Computed values

Within DFT (r2SCAN), HeMg$_{12}$ (P$\bar{3}$1m) is found to have a formation energy of 0.17 eV per atom. Within r²SCAN+rVV10, orthorhombic Fr2CeI4Br2 (#44) is found to have a formation energy of -1.69 eV per atom. Within DFT (r2SCAN), cesium tetrachlorochromate(II) (Cmce) is found to have a formation energy of -1.97 eV per atom. lithium nickelate (I4$_1$/a) was studied in r²SCAN+U, where its formation energy equals -1.51 eV per atom. Experimentally, LiNiO2 (R-3m) has a formation enthalpy of -593.2 kJ/mol (powder, 298 K, high-temperature oxide melt drop solution calorimetry). Within DFT (r2SCAN), HgRhF6 (R-3) is found to have a formation energy of -1.68 eV per atom. HfZrSiBr2 (P3m1) was studied in r²SCAN+rVV10, where its formation energy equals -1.17 eV per atom. K$_2$SrC$_2$O$_6$ (R$\bar{3}$m) was studied in MACE-MPA-0 (machine-learned potential), where its formation energy equals -2.18 eV per atom. CaAl$_6$ (Pm$\bar{3}$m) was studied in MACE-MPA-0 (machine-learned potential), where its formation energy equals 0.55 eV per atom. yttrium scandate (Pnma) was studied in DFT (r2SCAN), where its formation energy equals -3.85 eV per atom. Within DFT (r2SCAN), Rb$_3$WO$_4$F (P6$_3$mc) is found to have a formation energy of -2.45 eV per atom. Within DFT (r2SCAN), Cs3Li3BiSb (R3m) is found to have a formation energy of -0.60 eV per atom. Within r²SCAN+rVV10, Tl$_5$V$_2$Cl$_9$ (F222) is found to have a formation energy of -1.39 eV per atom. Within DFT-PBEsol, ordered W$_{0.5}$Mo$_{0.5}$S$_2$ (P$\bar{6}$m2) (remark: doubtful: it includes the strain energy of another functional's geometry) is found to have a formation energy of -0.96 eV per atom. Within DFT-PBE, BaLaSb$_3$ (Fmmm) is found to have a formation energy of -0.88 eV per atom. GaBAl$_6$N$_8$ (Cm) was studied in RPBE+D3 (remark: doubtful: it includes the strain energy of another functional's geometry), where its formation energy equals -1.05 eV per atom. BaCaSn (Pnma) was studied in DFT-PBE, where its formation energy equals -0.69 eV per atom. Within DFT (r2SCAN), Cs$_2$RbAs$_7$ (P1) is found to have a formation energy of -0.45 eV per atom. Within DFT (r2SCAN), Li$_6$Ir$_7$Al$_{16}$ (Fm$\bar{3}$m) is found to have a formation energy of -0.77 eV per atom. Within r²SCAN+rVV10, KNa$_5$Te$_3$ (I$\bar{4}$m2) is found to have a formation energy of -1.10 eV per atom. ordered Sc$_{0.5}$Al$_{0.5}$N (P3m1) was studied in DFT-PBEsol, where its formation energy equals -1.55 eV per atom. Within r²SCAN+rVV10, Rb2NbO2N (Cmce) is found to have a formation energy of -1.95 eV per atom. h-zirconium ruthenium phosphide (P$\bar{6}$2m) was studied in r²SCAN+rVV10, where its formation energy equals -1.22 eV per atom. Within DFT (r2SCAN), CuCdO$_2$ (P2$_1$/m) is found to have a formation energy of -0.93 eV per atom. AuClF (P$\bar{1}$) was studied in r²SCAN+rVV10, where its formation energy equals -0.76 eV per atom. Within PW91, TiRhAl$_2$ (P4/mmm) is found to have a formation energy of -0.65 eV per atom. Rb$_2$KP (P6$_3$/mmc) was studied in hybrid DFT (HSE06), where its formation energy equals -0.20 eV per atom. BaHgGeSe$_4$ (Ama2) was studied in r²SCAN+rVV10, where its formation energy equals -0.95 eV per atom. FeNiP4 (Pc) was studied in DFT (r2SCAN), where its formation energy equals -0.41 eV per atom. ZrHf$_2$C$_3$ (P$\bar{3}$m1) was studied in DFT (r2SCAN), where its formation energy equals -1.14 eV per atom. ZnNi3O6 (R3) was studied in r²SCAN+U, where its formation energy equals -1.03 eV per atom. Cs$_3$Tl$_2$Pb (I4/mmm) was studied in DFT-PBE, where its formation energy equals -0.14 eV per atom. Within DFT-PBEsol, ordered TlBiTe$_{1.5}$Se$_{0.5}$ (Cm) is found to have a formation energy of -0.31 eV per atom.